Simulation summary

crystal & symmetry & system & method & remark & result & measured \\
\hline
GdBi2O4Br & P4/mmm, tetragonal & - & r²SCAN & - & gap slope with pressure -38.0 meV/GPa; calculated gap slope with log volume 2.47 eV; calculated least direct gap slope with log volume 2.16 eV; log moment slope with log volume 0.01; hydrostatic bulk modulus 65.2 GPa & - \\
Sr2Pd3Ag4 & Fmmm, orthorhombic & - & HSE12 & - & calculated band gap 0.00 eV & - \\
In3GeO6 & Cmc21, orthorhombic & - & HSE06+SOC & - & undoped conductivity over relaxation time (c, 300 K) 280 ×10¹⁸ per Ω m s; undoped conductivity over relaxation time (c, 600 K) 280 ×10¹⁸ per Ω m s; undoped conductivity over relaxation time (c, 900 K) 280 ×10¹⁸ per Ω m s & - \\
trigonal elemental selenium & P3121, trigonal & -2.25% biaxial strain in the (10-10) plane & r²SCAN+D3(BJ) & - & volume 27.0 Å³/atom & unstrained Se (P3121): volume 27.26 Å³/atom (diffraction) \\
LaMgRh2Si2 & P-3m1, trigonal & - & r²SCAN & - & elastic constant (C11) 222 GPa; elastic constant (C12) 79.0 GPa; elastic constant (C13) 65.2 GPa; elastic constant (C33) 179 GPa; elastic constant (C44) 62.7 GPa; elastic constant (C14) 21.3 GPa & - \\
CoO2 (cobalt(IV) oxide) & C2/m, monoclinic & - & r²SCAN+U+rVV10 & - & hole density of states mass 3.9 m_e; effective density of valence states at 300 K 1.9e+20 per cm³; distance to the next valence band of its spin 0.14 eV & - \\
Ti2V2C3N & Cmmm, orthorhombic & - & HSE06 & - & calculated band gap 0.00 eV & - \\
Hf3Pt & Pm-3n & - & PET-OMat-S (machine-learned potential) & - & volume 19.7 Å³/atom & - \\
Pt2MnGa & P4/mmm, tetragonal & - & r²SCAN & - & interband ε2 (0.5 eV) 40; interband ε2 (0.75 eV) 46; interband ε2 (1 eV) 37; interband ε2 (1.25 eV) 28; interband ε2 (1.5 eV) 18; interband ε2 (2 eV) 16 & - \\
C17H12Cl4N2O4 & P-1 & - & r²SCAN+rVV10 & - & volume 11.5 Å³/atom & - \\
LaGeS3 & P21/c, monoclinic & - & r²SCAN & - & gap slope with pressure -15.3 meV/GPa; calculated gap slope with log volume 0.72 eV; calculated least direct gap slope with log volume -0.10 eV; hydrostatic bulk modulus 46.9 GPa & - \\
K4LiCuAsP & Cm, monoclinic & - & PET-OMAD-S (machine-learned potential) & - & volume 27.3 Å³/atom & - \\
ZrNi6Zn6 & Immm, orthorhombic & - & r²SCAN & - & volume 12.7 Å³/atom & - \\
antifluorite Mg2Sn & Fm-3m & - & r²SCAN & - & bulk modulus 46 GPa & bulk modulus 41.3 GPa (Voigt average from measured stiffnesses) \\
Li2CrO4 (dilithium chromate) & R-3, rhombohedral & n-type carriers & HSE06+SOC & The electrons are so heavy that they may hop rather than move in bands, which the calculation assumes & Seebeck coefficient at 600 K (doping 1e+18 per cm³) -862 μV/K; Seebeck coefficient at 600 K (doping 1e+19 per cm³) -664 μV/K; Seebeck coefficient at 600 K (doping 1e+20 per cm³) -465 μV/K; Seebeck coefficient at 600 K (doping 1e+21 per cm³) -266 μV/K & - \\
Na2CaCoO4 & I-4 & - & r²SCAN+U & - & electron density of states mass 22 m_e; effective density of conduction states at 300 K 2.6e+21 per cm³; distance to the next conduction band of its spin 0.00 eV; hole mass 18 m_e; hole density of states mass 14 m_e; effective density of valence states at 300 K 1.3e+21 per cm³ & - \\